First-principles data

Task: estimate the r²SCAN+rVV10 result for C7H14Cl2N6OS2 (P-1).
Answer: effective hole mass along a direction tilted 16° from the c axis 0.97 m₀, effective mass of holes at 9° to the a-axis 12 m₀ and hole effective mass at 2° from the normal to the ac plane 43 m₀

Task: estimate the r²SCAN+rVV10 result for tetragonal NaMgAs(001) grown on trigonal MgI2(0001).
Answer: work of separation W_sep 0.186 J/m², shortest film–substrate distance 3.16 angstrom and interfacial dipole 0.0209 eV

Q: What does r²SCAN+rVV10 give for cubic InP(110) grown on tetragonal ZnGeAs2(101)?
A: The work of separation W_sep is 0.88 J/m², the shortest film–substrate distance is 2.25 angstrom and the interfacial dipole is 0.11 eV.

In the lab, CdP2 (P43212) shows a band gap of 2.02 eV (single crystal, 293 K).
Task: estimate the HSE06 result for beta-CdP2 (P43212, No. 96).
Answer: computed bandgap energy 2.14 eV

Task: estimate the r2SCAN result for Ba3CaPt2O9 (C2/c, No. 15).
Answer: density of states at the Fermi energy 0.44 per eV per atom

Q: What does r²SCAN with spin–orbit coupling give for holes in BaAl4O7 (Pnma, No. 62) (remark: The holes are so heavy that they may hop rather than move in bands, which the calculation assumes)?
A: The max. power factor/τ (T = 300 K) is 7.9 ×10¹⁰ W/(m K² s), the max. power factor/τ (T = 600 K) is 12 ×10¹⁰ W/(m K² s) and the max. power factor/τ (T = 900 K) is 12 ×10¹⁰ W/(m K² s).

Q: What does r²SCAN+rVV10 give for AuSn4Se2S (P2/m, No. 10)?
A: The absorption cross section per particle volume (C_abs/V) for a small sphere immersed in water, 400 to 700 nm is 13 μm²/μm³ and the absorption cross section per particle volume (C_abs/V) for a small sphere immersed in water, 700 to 1350 nm is 4.5 μm²/μm³.

Task: estimate the r²SCAN+D3(BJ) result for Hf2Pt2S3Se5 (P3m1, No. 156) (at 2 GPa).
Answer: relative change in volume ΔV/V0 -4.969 %

Q: What does r²SCAN with spin–orbit coupling give for ZnInGaTe2Se2 (P1)?
A: The ni at 900 K is 6e+15 cm^-3.

Q: What does r2SCAN give for Ti4Ir5Ga (P4/mmm, No. 123)?
A: The ⟨V_Bader⟩(Ti) is 8.9 Å3, the ⟨V_Bader⟩(Ir) is 20.2 Å3 and the ⟨V_Bader⟩(Ga) is 10.2 Å3.

Task: estimate the HSE06 with spin–orbit coupling result for holes in gamma-GaSe.
Answer: Seebeck coefficient S at T = 900 K and doping concentration 1e+18 cm⁻³ 576 μV/K, Seebeck coefficient S at T = 900 K and doping concentration 1e+19 cm⁻³ 378 μV/K, Seebeck coefficient S at T = 900 K and doping concentration 1e+20 cm⁻³ 191 μV/K and Seebeck coefficient S at T = 900 K and doping concentration 1e+21 cm⁻³ 58 μV/K

Q: What does r2SCAN give for NiSnSe4 (Imma, No. 74)?
A: The Se 4p-band center vs. EF (occupied states) is -2.78 eV.

Q: What does r²SCAN+rVV10 give for a PtTeSe/PdSe2 van der Waals heterostructure?
A: The interlayer binding energy is 16.64 meV/Å^2, the d_interlayer is 3.153 angstrom and the interfacial dipole is 0.144 eV.

Task: estimate the r²SCAN+rVV10 result for C8H10CoN4O6S2 (P-1, No. 2).
Answer: 2p-projected electron count per N site in the occupied bands 3.2, occupied N 2p band center relative to the valence band maximum -6.45 eV, 1s-projected electron count per H site in the occupied bands 0.4, occupied H 1s band center relative to the valence band maximum -8.04 eV, 3p-projected electron count per S site in the occupied bands 4.4 and occupied S 3p band center relative to the valence band maximum -2.23 eV

Task: estimate the r2SCAN result for K2(OH)Cl (P21/m, No. 11).
Answer: average volume per atom 21.0 Å^3/atom

Q: What does r2SCAN give for Hf2GeP (P63/mmc, No. 194)?
A: The average interband ε₂ between 800 and 2500 nm is 14.